Simulation summary

r²SCAN gives K4AtO5 (I4) an enthalpy of formation of -1.2 eV per atom.
r²SCAN predicts that BaTm6Ge7O24 (P21/m) has a Ge–O nearest-neighbor distance of 1.73 Å, a Tm–O nearest-neighbor distance of 2.16 Å and a Ba–O nearest-neighbor distance of 2.66 Å.
r²SCAN predicts that BaCaSr2 (Pmm2, no. 25) has a mean atomic volume of 55 Å³ per atom.
r²SCAN+rVV10 predicts that CeGeKS4 (P2_1, no. 4) has an E_VBM − E_VBM(opposite spin) of 1.42 eV and a width of the fully spin-polarized energy window above the CBM of 0.42 eV.
r²SCAN and r²SCAN+rVV10 predicts that orthorhombic SiP (Cmc21) has a highest linear electro-optical (Pockels) coefficient of 0.24 pm/V, a largest product of the cubed refractive index and the Pockels coefficient of 5.78 pm/V and a largest n³r divided by the dielectric constant along the field of 0.81 pm/V.
r²SCAN+rVV10 predicts that TlIn2PaSe4 (P2/m) has a worst-axis ρ0λ of 101 ×10⁻¹⁶ Ω m² and a current spin polarization of -1 %.
r²SCAN gives Ag6O8SSi (I4_1/amd, no. 141) a mean atomic volume of 14 Å³ per atom. In experiments on Ag6O8SSi (I41/amd), the volume is 13.75 Å³/atom (diffraction).
r²SCAN predicts that Ag3Ca4Ga (Pmm2, no. 25) has a reflectance at 450 nm of 58 %, a reflectance at 550 nm of 66 %, a reflectance at 633 nm of 66 % and a reflectance at 650 nm of 68 %.
r²SCAN+rVV10 gives Na4HgP2 (R-3m) (at 300 K) an a-axis lattice thermal conductivity of 2.6 W m-1 K-1, a κ_lat (b axis) of 2.6 W m-1 K-1 and a κL along c of 2.2 W m-1 K-1.
r²SCAN+rVV10 with HSE06 band edges predicts that Cmce Ba5Sb4(100) on Fm-3m NaCl(100) has a valence band lineup (Ba5Sb4 measured from NaCl) of 4.28 eV and a conduction band lineup (Ba5Sb4 measured from NaCl) of -1.70 eV.
DD-RSH-CAM predicts that silicon replacing oxygen in C-type Dy2O3 (remark: 4f levels left out) has a (+4/+3) charge transition level above the VBM of 4.42 eV, a (+4/+3) charge transition level below the CBM of 2.49 eV, a (0/−2) charge transition level above the VBM of 5.84 eV and a (0/−2) charge transition level below the CBM of 1.07 eV.
r²SCAN gives BaIn4Pt3 (R-3m, no. 166) a Pt–In nearest-neighbor distance of 2.70 Å and a Ba–Pt nearest-neighbor distance of 3.36 Å.
PBEsol gives AuPdV (C2/c, no. 15) an a-axis length of 4.742 Å, a unit-cell edge length b of 8.237 Å, a unit cell dimension c of 4.748 Å, a ρ_calc of 13.43 g/cm³, an average nearest-neighbor distance of 2.692 Å and an average distance between Au and its 12 nearest neighbours of 2.749 Å.
r²SCAN gives alpha-Na2O4U a frequency of the most intense Raman mode of 703 cm^-1, an area percentage of the strongest Raman peak of 36, a scattering efficiency of the most intense Raman band of 420 ×10⁻⁹ per cm per sr, a sum of the scattering efficiencies of all Raman lines of 1200 ×10⁻⁹ per cm per sr and an average high-frequency dielectric constant ε∞ of 3.58.
r²SCAN and r²SCAN+rVV10 predicts that SeSi (Cmc2_1, no. 36) (remark: signs depend on the cell's orientation) has a r33 (ionic) of 25.8 pm/V, a r23 (ionic) of 4.18 pm/V, a r51 (ionic) of -0.17 pm/V, a r13 (ionic) of -0.38 pm/V and a r42 (ionic) of 0.24 pm/V.
r²SCAN+rVV10 with HSE06 band edges gives O on As's site in chalcopyrite CdGeAs2 (I-42d) (in the growth that favours it most) a defect formation energy at the valence band maximum (q = +1) of 1.40 eV, a defect formation energy at the valence band maximum (q = 0) of 1.67 eV and a defect formation energy at the valence band maximum (q = -1) of 2.01 eV.